Computed values

When RbY(TeO<sub>3</sub>)<sub>2</sub> (Pnma) is calculated with HSE06+D3, the lattice constant a is 13.513 Å, the lattice constant b is 6.043 Å and the lattice constant c is 8.369 Å. In experiments on it, a = 13.728, b = 6.041, c = 8.632 Å (298 K, diffraction, on the paper's own axes).
When CsPd<sub>2</sub>Te<sub>3</sub> (P-3m1) is calculated with r2SCAN+rVV10, the electrons per atom (filled shells, Cs 5p) is 6.0, the band centre from the valence band top (filled shells, Cs 5p) is -8.97 eV, the electrons per atom (filled shells, Pd 4d) is 9.2, the band centre from the valence band top (filled shells, Pd 4d) is -2.96 eV, the electrons per atom (filled shells, Te 5s) is 1.8 and the band centre from the valence band top (filled shells, Te 5s) is -11.20 eV.
When orthorhombic TBCCO-2201 (Cmce) is calculated with r2SCAN+U, the formation energy is -1.67 eV/atom.
We ran r2SCAN+rVV10 on ZnCo<sub>2</sub>Se<sub>4</sub> (Fd-3m) and found that its bulk modulus is 99 GPa.
We ran PET-OMAD-S (machine-learned potential) on Ga<sub>4</sub>PAs<sub>3</sub> (P-4m2) (remark: without LO-TO splitting) and found that its highest zone-center phonon frequency is 342 cm-1.
We ran r2SCAN on In<sub>4</sub>N<sub>3</sub>P (Pm) and found that its density is 6.209 g/cm³, its mean distance to the nearest neighbour is 2.209 Å, its lattice constant a is 6.010 Å, its lattice constant b is 3.683 Å, its lattice constant c is 6.431 Å and its β of the conventional cell is 90.50 °.
When a sheet of NbSe2Cl2 (+1% uniaxial strain in its plane, at right angles to a shortest lattice vector) is calculated with HSE12, the calculated smallest direct gap is 2.436 eV.
When CrHfN (P4/nmm) is calculated with r2SCAN, the states at the Fermi level is 0.45 per eV per atom.
We ran HSE06 on As on N's site next to Fe on Ga's site in wurtzite GaN (P63mc) and found that its binding energy (positive if they attract) (As_N(+1) + Fe_Ga(0) + h⁺ → As_N–Fe_Ga(+2)) is 0.99 eV, its binding energy (positive if they attract) (As_N(+1) + Fe_Ga(0) → As_N–Fe_Ga(+1)) is 0.97 eV, its binding energy (positive if they attract) (As_N(0) + Fe_Ga(0) → As_N–Fe_Ga(0)) is 0.21 eV and its binding energy (positive if they attract) (As_N(0) + Fe_Ga(-1) → As_N–Fe_Ga(-1)) is 0.32 eV.
When W2MoTe2Se4 (P3m1) is calculated with r2SCAN+rVV10 shifted to the HSE06 gap, the calculated onset above band gap is 0.50 eV, the onset of direct absorption at 10 per μm is 1.73 eV, the direct absorption at 589 nm is 23 per μm and the efficiency of an ideal solar cell 0.5 μm thick by direct absorption is 19.4 %.
We ran r2SCAN on ilmenite-type LiAsO3 (R-3) and found that its strongest infrared line is 376 cm-1, its strongest infrared line's intensity is 1246 km/mol, its total infrared intensity is 3208 km/mol and its highest polar longitudinal frequency is 779 cm-1.
When RbAsCl<sub>3</sub>F (P1) (-1.5% biaxial strain in the (001) plane) is calculated with PBEsol (remark: without LO-TO splitting), the highest zone-center phonon frequency is 600 cm-1.
When D019 NbCo<sub>3</sub> is calculated with r2SCAN with spin–orbit coupling, the orbital moments (spins along c, Nb) is -0.004 μB, the orbital moments (spins along c, Co) is 0.054 μB and the orbital moments (spins along b, Co) is 0.046 μB.
When Cd<sub>2</sub>Hg<sub>2</sub>ZnSe<sub>5</sub> (I-4m2) (+2% uniaxial strain along [001]) is calculated with HSE06, the calculated band gap is 0.74 eV.
We ran r2SCAN+rVV10 on Sr<sub>2</sub>AsH (P2<sub>1</sub>/c) and found that its mean electron effective mass is 1.00 m_e.
When Pb<sub>3</sub>SSe<sub>2</sub> (C2/m) (C2/m order) is calculated with r2SCAN, the formation energy is -0.68 eV/atom.
We ran r2SCAN+rVV10 with HSE06 band edges on the trigonal Ge<sub>2</sub>Sb<sub>2</sub>Te<sub>5</sub>(0001)/trigonal CaZn<sub>2</sub>As<sub>2</sub>(0001) heterojunction and found that its valence offset (film less substrate) is -0.494 eV and its conduction offset (film less substrate) is -1.38 eV.
When tavorite-type vanadium fluorophosphate is calculated with r2SCAN+U and HSE06, the highest polar longitudinal frequency is 1200 cm-1.
When a Vac<sub>Bi</sub> center in Bi<sub>6</sub>MgO<sub>8</sub>(SO<sub>4</sub>)<sub>2</sub> (C2) (site 4c at 0.16 0.58 0.99) is calculated with r2SCAN with HSE06 band edges, the transition level above valence band (+2/+1) is 0.95 eV, the transition level below conduction band (+2/+1) is 3.35 eV, the transition level above valence band (+1/0) is 1.04 eV, the transition level below conduction band (+1/0) is 3.26 eV, the transition level above valence band (-2/-3) is 1.70 eV and the transition level below conduction band (-2/-3) is 2.60 eV.
We ran r2SCAN+rVV10 on MoTe<sub>2</sub> (molybdenum(IV) telluride) (Cmce) and found that its density is 7.39 g/cm³. Experimentally, MoTe2 (hexagonal, P63/mmc) has a density of 7.7 g/cm³ (298 K).
We ran r2SCAN on Ta<sub>6</sub>S (P-1) and found that its states at Fermi level with spin-orbit coupling is 0.52 per eV per atom and its cohesive energy with spin-orbit coupling is 7.19 eV/atom.
We ran PBEsol on Mn<sub>3</sub>Fe<sub>2</sub>Ni<sub>2</sub> (Imm2) (at 10 GPa) (remark: doubtful) and found that its density of states within about 0.2 eV of the Fermi level is 1.191 states/eV per atom, its spin polarisation near the Fermi level is 8.47 % and its largest spin moment on one atom is 1.648 μB.
When BiGeTe3 (P-31m) is calculated with GW (G0W0@r2SCAN), the calculated band gap is 0.81 eV.
We ran r2SCAN+rVV10 on Ca<sub>8</sub>Tm<sub>4</sub>CuGa<sub>4</sub>Se<sub>20</sub> (P1) (no spin) and found that its formation energy is -1.71 eV/atom.
When a Na<sub>Ca</sub> center in CaY<sub>2</sub>ZrAs<sub>4</sub> (P2/m) (1 in 4) is calculated with HISS, the density of states within about 0.4 eV of the Fermi level is 0.162 states/eV per atom.
We ran r2SCAN+rVV10 on cubic ZnTe(110) covered by cubic LaMg<sub>2</sub>(110) and found that its shortest distance across is 2.63 Å and its interface dipole is -1.05 eV.
When La<sub>2</sub>RhAs<sub>2</sub> (P6<sub>3</sub>/mmc) is calculated with r2SCAN+rVV10, the volume is 24.8 Å³/atom.
When TiPt<sub>2</sub>Cu (I4/mmm) is calculated with r2SCAN, the states at the Fermi level is 0.43 per eV per atom.
When α-Zn2V2O7 (C2/c) is calculated with r2SCAN, the strongest Raman line is 928 cm-1, the strongest Raman line percent of area is 47, the strongest Raman line efficiency is 930 ×10⁻⁹ per cm per sr, the total Raman efficiency is 2000 ×10⁻⁹ per cm per sr and the mean electronic permittivity is 4.15.
When SrV(BO<sub>3</sub>)<sub>2</sub> (P-1) is calculated with r2SCAN+U, the bulk modulus is 119 GPa.
We ran r2SCAN on Cu<sub>2</sub>Ge (Pnma) and found that its formation energy is 0.12 eV/atom.
When a neutral O vacancy (site 1 of 3) in SrGd2Al2O7 (I4/mmm) (48-atom cell) is calculated with PBEsol, the net spin moment of the cell is 56 μB and the largest spin moment on one atom is 6.792 μB.